Simulation summary

Within HSE06 hybrid DFT, AgZnNbO4 in I-4 (-0.75% biaxial strain in the (001) plane) is found to have a calculated band gap of 3.73 eV.
GeSeSnTe in P4mm, No. 99 (P = 4.5 GPa) was studied in WC, where its calculated band gap equals 0.00 eV.
Cl6LiReTl in P-31c, No. 163 was studied in r²SCAN+rVV10, where its calculated band gap equals 1.83 eV.
Within SOGGA, the ILaNiO6 (11-20) surface in P312, No. 149 (7.8 Å thick film) is found to have a calculated band gap of 0.29 eV.
Within HSE06 hybrid DFT, Ra2SrSc2O6 in I4/mmm is found to have a calculated band gap of 4.03 eV.
Hf4S5Te3 in P3m1, No. 156 (lattice fixed to that of Ti4S5Te3) was studied in HSE06 hybrid DFT, where its calculated band gap equals 0.00 eV.
In3NiPd12 in P4/mmm, No. 123 was studied in r2SCAN meta-GGA, where its calculated band gap equals 0.00 eV.
Within HSE06 hybrid DFT, O4VY in I41/amd, No. 141 is found to have a calculated band gap of 4.49 eV. Measurements on it find an optical gap of 3.78 eV (at an unstated temperature, by optical absorption, on a single crystal).
Within HSE06 hybrid DFT, r-BN (+2% biaxial strain in (0001), no Poisson relaxation) is found to have a calculated band gap of 5.24 eV. Experiment gives unstrained BN (3-layer polytype, R3m) an optical gap of 5.95 eV (8 K, micro-photoluminescence).
Within r²SCAN+U, GaO3Ti in C2, No. 5 is found to have a calculated band gap of 1.45 eV.
Cu6InNaO8 in Pm-3, No. 200 was studied in r2SCAN meta-GGA, where its calculated band gap equals 0.23 eV.
NbCuAl in Imma was studied in HSE06 hybrid DFT, where its calculated band gap equals 0.00 eV.